Calculated properties

* beta-CN₂Sr: r2SCAN+rVV10 hole mass in the heaviest direction 1.86 mₑ, holes' distance to the next band at their edge 0.00 eV, electrons' least distance to the next band, among the states near their edge 3.18 eV, holes' least distance to the next band, among the states near their edge 0.00 eV, limited density-of-states mass of the electrons 0.58 mₑ
* triclinic O₂₃S₇Sc₄ (space group P1): r2SCAN meta-GGA formation energy -2.15 eV per atom
* tetragonal GeMnTe₂ (space group P4/nmm): r2SCAN+rVV10 volume 28.3 Å³ per atom
* monoclinic Bi₂ClCsF₆ (space group C2/m): r2SCAN+rVV10 calculated band gap 4.33 eV
* tetragonal BaMoOsP₂ (space group I4̄m2): r2SCAN meta-GGA net magnetic moment 0.00 μB per atom
* orthorhombic Sc₃Sn₂ (space group Pnma): r2SCAN meta-GGA formation energy -0.63 eV per atom
* Cs2O (space group Fm-3m): DFT (PBE) density 4.85 g/cm³, energy above competing phases 107 meV/atom, cohesive energy 2.39 eV/atom [experiment: Cs2O (CdCl2 type, R-3m): density 4.69 g/cm³ (pycnometric); Cs2O (R-3m): cohesive energy 2.5 eV per atom]
* monoclinic K₂O₇S₂ (space group C2): DFT (PBE) net magnetic moment 0.00 μB per atom
* anatase O₂Ti: r2SCAN meta-GGA density 3.88 g/cm³, cohesive energy 6.78 eV/atom [experiment: density 3.9 g/cm³ (anatase, specific gravity), cohesive energy 6.5625 eV per atom (anatase, 0 K)]
* loellingite As₂Fe: GW (G₀W₀@PBEsol) calculated band gap 0.44 eV [experiment: band gap 0.2 eV (marcasite, single crystal, electrical resistivity)]
* trigonal C₂Ta₃V (space group P3m1): RPBE density of states within about 0.2 eV of the Fermi level 0.326 states/eV per atom
* orthorhombic Ag₂ClNO₃ (space group Pnma): r2SCAN meta-GGA net magnetic moment 0.00 μB per atom
* LiSbS2 (space group R-3m): DFT-LDA hole mass (harmonic mean over directions) 0.860 m_e
* GaS (space group R-3m): r2SCAN+rVV10 density 3.92 g/cm³, energy above competing phases 6 meV/atom [experiment: GaS (hexagonal (lamellar), P63/mmc): density 3.86 g/cm³]
* cubic H₈MgY₃ (space group Pm3̄m): r2SCAN meta-GGA highest vibration at Γ, without the longitudinal shift 1192 cm⁻¹, lowest optical vibration 161 cm⁻¹, frequency of H in step with its own copies 1004 cm⁻¹
* orthorhombic Ag₂GeS₃ (space group Cmc2₁): r2SCAN meta-GGA volume 22.4 Å³ per atom [experiment: volume 22.06 Å³/atom (diffraction)]